Calculated properties

crystal & space group & case & method & result & expt. \\
\hline
rocksalt cesium fluoride (CsF) & - & - & PET-OMAD-S (machine-learned potential) & average linear thermal expansion coefficient at 300 K 36.85 10⁻⁶/K; average Grüneisen parameter at 300 K 1.819; Cp at 300 K 51.58 J/(mol K); entropy at 298.15 K 94.16 J/(mol K) & linear thermal expansion coefficient 31.7 10⁻⁶/K (B1, 303 to 348 K), Grüneisen parameter 1.49 (298.15 K, thermodynamic), heat capacity 51.1 J/(mol K) (298 K), standard entropy 92.8 J/(mol K) (298.15 K, evaluated compilation) \\
L12 scandium trialuminide (ScAl3) & - & - & PET-OMAD-S (machine-learned potential) & average linear thermal expansion coefficient at 300 K 14.95 10⁻⁶/K; average Grüneisen parameter at 300 K 1.690; Cp at 300 K 91.32 J/(mol K); entropy at 298.15 K 95.64 J/(mol K) & linear thermal expansion coefficient 16 10⁻⁶/K (polycrystal, 298 to 1173 K, push-rod dilatometry) \\
Pd (palladium) & - & at 4 GPa & DFT (PBEsol) & average linear thermal expansion coefficient at 300 K 9.337 10⁻⁶/K; average Grüneisen parameter at 300 K 2.172; Cp at 300 K 25.42 J/(mol K); entropy at 298.15 K 35.05 J/(mol K) & Pd (Fm-3m) at ambient pressure: Grüneisen parameter 2.23 (derived from expansion, compressibility and heat capacity), heat capacity 26 J/(mol K) (300 K), standard entropy 37.57 J/(mol K) (298.15 K); Pd (fcc, Fm-3m) at ambient pressure: linear thermal expansion coefficient 11.6 10⁻⁶/K (293 to 373 K) \\
Mg2RhAu intermetallic & P4/mmm, #123 & - & DFT (PBEsol) & average linear thermal expansion coefficient at 300 K 13.54 10⁻⁶/K; average Grüneisen parameter at 300 K 1.905; Cp at 300 K 95.08 J/(mol K); entropy at 298.15 K 130.60 J/(mol K) & - \\
BN & F-43m & - & PET-OMAD-S (machine-learned potential) & average linear thermal expansion coefficient at 300 K 1.788 10⁻⁶/K; average Grüneisen parameter at 300 K 0.808; Cp at 300 K 17.088 J/(mol K); entropy at 298.15 K 7.302 J/(mol K) & linear thermal expansion coefficient 3.5 10⁻⁶/K (cubic (zincblende), 273 to 673 K, approximate), heat capacity 15 J/(mol K) (zinc blende, 300 K, approximate); BN (α, hexagonal, P63/mmc): standard entropy 15 J/(mol K) \\
KTaO3 (potassium tantalate) & Pm-3m, #221 & at 4 GPa & DFT (PBEsol) & average linear thermal expansion coefficient at 300 K 4.389 10⁻⁶/K; average Grüneisen parameter at 300 K 1.097; Cp at 300 K 100.45 J/(mol K); entropy at 298.15 K 107.10 J/(mol K) & KTaO3 (Pm-3m) at ambient pressure: heat capacity 100 J/(mol K) (powder, 303.15 K, differential scanning calorimetry); KTaO3 (cubic perovskite, Pm-3m) at ambient pressure: linear thermal expansion coefficient 6.7 10⁻⁶/K (single crystal); KTaO3 (perovskite, Pm-3m) at ambient pressure: Grüneisen parameter 1.3 (single crystal, 298 K) \\
ordered Ta0.5Nb0.5P & Pc, #7 & - & PET-OMAD-S (machine-learned potential) & average linear thermal expansion coefficient at 300 K 6.371 10⁻⁶/K; average Grüneisen parameter at 300 K 1.544; Cp at 300 K 43.66 J/(mol K); entropy at 298.15 K 48.00 J/(mol K) & - \\
hexagonal tantalum diboride (TaB2) & - & - & PET-OMAD-S (machine-learned potential) & average linear thermal expansion coefficient at 300 K 8.118 10⁻⁶/K; average Grüneisen parameter at 300 K 2.111; Cp at 300 K 51.03 J/(mol K); entropy at 298.15 K 48.75 J/(mol K) & linear thermal expansion coefficient 8.4 10⁻⁶/K (293 to 1923 K), heat capacity 48.12 J/(mol K) (298.15 K), standard entropy 44.4 J/(mol K) (298 K) \\
Y3Ag2Ir intermetallic & P-3m1, #164 & - & DFT (PBEsol) & average linear thermal expansion coefficient at 300 K 11.79 10⁻⁶/K; average Grüneisen parameter at 300 K 1.778; Cp at 300 K 151.44 J/(mol K); entropy at 298.15 K 270.30 J/(mol K) & - \\
rock-salt PbTe & Fm-3m & - & DFT-LDA & average linear thermal expansion coefficient at 300 K 16.81 10⁻⁶/K; Cp at 300 K 50.82 J/(mol K); entropy at 298.15 K 107.34 J/(mol K) & linear thermal expansion coefficient 20.4 10⁻⁶/K (rock salt, 300 K), heat capacity 50.5 J/(mol K) (298 K), standard entropy 110.1 J/(mol K) (298 K) \\
B1 scandium arsenide (ScAs) & - & - & DFT-LDA & average linear thermal expansion coefficient at 300 K 10.22 10⁻⁶/K; average Grüneisen parameter at 300 K 1.524; Cp at 300 K 47.02 J/(mol K); entropy at 298.15 K 57.20 J/(mol K) & - \\
B2 AuZn & Pm-3m, #221 & - & DFT (PBEsol) & average linear thermal expansion coefficient at 300 K 21.54 10⁻⁶/K; average Grüneisen parameter at 300 K 3.479; Cp at 300 K 52.28 J/(mol K); entropy at 298.15 K 94.64 J/(mol K) & linear thermal expansion coefficient 19.9 10⁻⁶/K (298 K), heat capacity 52.6 J/(mol K) (298 K) \\